Calculated properties

Q: What does r2SCAN meta-GGA give for Hf2TiN2 (space group #62)?
A: The principal component of the electric field gradient at the titanium site is -5.02 ×10²¹ V/m², the titanium electric field gradient (EFG) asymmetry parameter is 0.41, the magnitude of C_Q(Ti) is 30.0 MHz and the highest NQR transition frequency for Ti is 6.31 MHz.

Task: estimate the r2SCAN meta-GGA result for a (20-1)-oriented surface of KTeOF3 (space group #4) (a half layer of F termination above K, Te, a half layer of F and O2F2, from the bulk band edges).
Answer: conduction band minimum below the vacuum level 2.3 eV

Task: estimate the r²SCAN+rVV10 result for a self-trapped hole in ZnIn2Se2S2 (space group P1) (remark: no self-trapped carrier was found).
Answer: energy gain upon self-trapping 0.00 eV

Q: What does r2SCAN meta-GGA give for CaAu3Al7 (space group #167)?
A: The compression modulus is 101 GPa.

Task: estimate the r2SCAN meta-GGA result for L12 CrPd3 (space group #221) (sheared by +2.25% between the [110] and [001] axes) (remark: not the ground state).
Answer: lowest Γ-point phonon frequency excluding acoustic modes (imaginary reported as negative) 135.5 cm^-1

Q: What does HSE06 hybrid DFT give for Sr2InBiAs (space group P21/m)?
A: The calculated band gap with SOC is 0.00 eV.

Q: What does r2SCAN meta-GGA give for TlSr4Al2O9 (space group #139)?
A: The imaginary part of the interband dielectric function at 0.5 eV is 2.1, the imaginary part of the interband dielectric function at 0.75 eV is 1.0, the imaginary part of the interband dielectric function at 1 eV is 1.4, the imaginary part of the interband dielectric function at 1.25 eV is 0.82, the imaginary part of the interband dielectric function at 1.5 eV is 0.33 and the imaginary part of the interband dielectric function at 2 eV is 1.5.

Task: estimate the r²SCAN + SOC result for Ag2MgSiTe4 (space group #121).
Answer: hole-band spin splitting 1 meV, valence-band linear Rashba/Dresselhaus spin-splitting coefficient 0.16 eV Å, energy separation of the spin-split conduction bands 0.00 meV and conduction band spin splitting parameter α_c 0.08 eV Å

Task: estimate the r2SCAN meta-GGA result for Ni6PdPt12 (space group #148).
Answer: net magnetic moment μ 0.5 Bohr magnetons per atom

Q: What does r2SCAN meta-GGA give for YCoIn4Ga (space group #123)?
A: The principal component of the electric field gradient at the yttrium site is 0.26 ×10²¹ V/m², the yttrium electric field gradient (EFG) asymmetry parameter is 0.00, the principal component of the electric field gradient at the cobalt site is 1.03 ×10²¹ V/m², the cobalt electric field gradient (EFG) asymmetry parameter is 0.00, the magnitude of C_Q(Co) is 10.4 MHz and the highest NQR transition frequency for Co is 2.24 MHz.

Task: estimate the r²SCAN+rVV10 result for Fm-3m Ag(111) on P21/c BaO2H2(001).
Answer: shortest interatomic distance across the interface 2.38 Å and dipole-induced potential shift at the interface 1.96 eV

Task: estimate the r2SCAN meta-GGA result for La2Pt4GaGe3 (space group #115).
Answer: calculated band gap with SOC 0.00 eV

Q: What does r²SCAN+rVV10 with HSE06 band edges give for Mo0.5W0.5Se2 on antimonene?
A: The conduction-band offset (top layer minus the bottom layer) is -0.239 eV.

Task: estimate the r²SCAN+D4 result for MoS2 (moly disulfide) (space group #190).
Answer: volume 19 Å³/atom
Experiment gives MoS2 (R3m) a volume of 17.73 Å³/atom (diffraction).

Q: What does r2SCAN meta-GGA give for TbCo4B (space group #191)?
A: The imaginary part of the interband dielectric function at 0.5 eV is 76, the imaginary part of the interband dielectric function at 0.75 eV is 57, the imaginary part of the interband dielectric function at 1 eV is 49, the imaginary part of the interband dielectric function at 1.25 eV is 36, the imaginary part of the interband dielectric function at 1.5 eV is 31 and the imaginary part of the interband dielectric function at 2 eV is 22.

Q: What does HISS give for the (010) surface of BaN6 (space group P21/m) (10.8 Å film)?
A: The calculated minimum vertical band gap is 5.496 eV.

Q: What does r²SCAN+rVV10 with HSE06 band edges give for a vacant Ge site in Ga4GeSb2Te (space group #121) (growth conditions most conducive to defect formation) (remark: further charges may be stable)?
A: The formation energy with the Fermi level at midgap is 1.48 eV.

Task: estimate the r²SCAN and HSE06 result for La13Gd3O24 (space group #5).
Answer: maximum longitudinal piezoelectric stress coefficient 0.08 C/m², maximum longitudinal piezoelectric coefficient d_33* 0.5 pC/N, largest shear component of the piezoelectric strain tensor 0.9 pC/N, magnitude of the hydrostatic piezoelectric coefficient d_h 0.4 pC/N, largest longitudinal piezoelectric voltage constant 3.2 mV m/N and maximum thickness-mode electromechanical coupling coefficient k_t² 0.0 %

Q: What does r²SCAN+U give for Bi2NiRuO8 (space group #65)?
A: The hole eff. mass (c direction) is 0.77 mₑ, the hole effective mass along a is 1.4 mₑ and the effective hole mass parallel to b is 1.9 mₑ.

Q: What does r2SCAN meta-GGA give for KAg3ZrSeS3 (space group #160)?
A: The density ρ is 4.281 g/cm^3, the mean nearest-neighbour (NN) spacing is 2.570 Å, the unit-cell parameter a is 9.187 Å, the length of lattice vector c is 10.01 Å, the average distance d_avg from Se to the 5 nearest atoms is 2.800 Å and the average distance d_avg from S to the 5 nearest atoms is 2.666 Å.

Task: estimate the r2SCAN meta-GGA result for YRh4O8 (space group R-3m).
Answer: principal component of the electric field gradient at the yttrium site -2.37 ×10²¹ V/m² and yttrium electric field gradient (EFG) asymmetry parameter 0.00

Task: estimate the r2SCAN meta-GGA result for BAl3P2As2 (space group #35).
Answer: formation energy from the elements -0.4 eV per atom

Task: estimate the r2SCAN meta-GGA result for elpasolite Cs2KEuF6.
Answer: Eu local moment 5.87 μB

Task: estimate the r2SCAN meta-GGA result for Zr4Co7Ge6 (space group #229).
Answer: shear modulus μ 106 GPa, modulus of elasticity in tension 262 GPa, Poisson's ratio 0.23, density ρ 8.32 g/cm^3, B 164 GPa and elastic anisotropy index Aᵁ 0.07

Q: What does r2SCAN meta-GGA give for PbSbO(PO4) (space group #2)?
A: The CBM effective mass is 0.74 mₑ.

Task: estimate the r²SCAN+U+rVV10 result for Rb2LiVI6 (space group #12).
Answer: highest spin moment in any atom-centred sphere 2.01 μB

Q: What does HSE06 hybrid DFT give for Sn on Ta's site in B-Ta2O5 (space group C2/c)?
A: The ZPL (e⁻ capture at q = 0) is 3.77 eV, the lattice relaxation energy for electron capture by the 0 charge state is 1.61 eV, the ⟨ħω⟩ (e⁻ capture, initial q = 0) is 51 meV, the lower limit on the Huang–Rhys factor for electron capture by a center of charge 0 is 31.9, the classical electron capture barrier ΔE_b (initial charge 0) is 0.72 eV and the emission maximum assuming radiative electron capture by a center of charge 0 is 2.16 eV.

Task: estimate the HSE06 hybrid DFT result for Ru substituting for Co (site 2 of 2) in Hf3Zr3Co4Si6 (space group #38) (1 out of 12).
Answer: N(E) within ~0.4 eV of E_F 0.508 states/eV per atom

Task: estimate the HSE06 hybrid DFT result for Ni substituting for Pd in Sc2Pd2Ag (space group #127) (1 out of 12).
Answer: N(E) within ~0.4 eV of E_F 0.544 states/eV per atom

Task: estimate the r2SCAN meta-GGA result for CdSc2O4 (space group #227).
Answer: compression modulus 156 GPa

Q: What does HSE06 hybrid DFT give for SrV2O6 (strontium metavanadate) (space group #12)?
A: The lowest Γ-point phonon frequency excluding acoustic modes (imaginary reported as negative) is 72.26 cm^-1.

Task: estimate the HSE06 hybrid DFT result for a neutral Sc vacancy (16-fold site) in Sc3Ni7B2 (space group C2/m) (36-atom cell, from the pure elements) (remark: doubtful: it includes the strain energy of another functional's geometry).
Answer: formation enthalpy 1.4 eV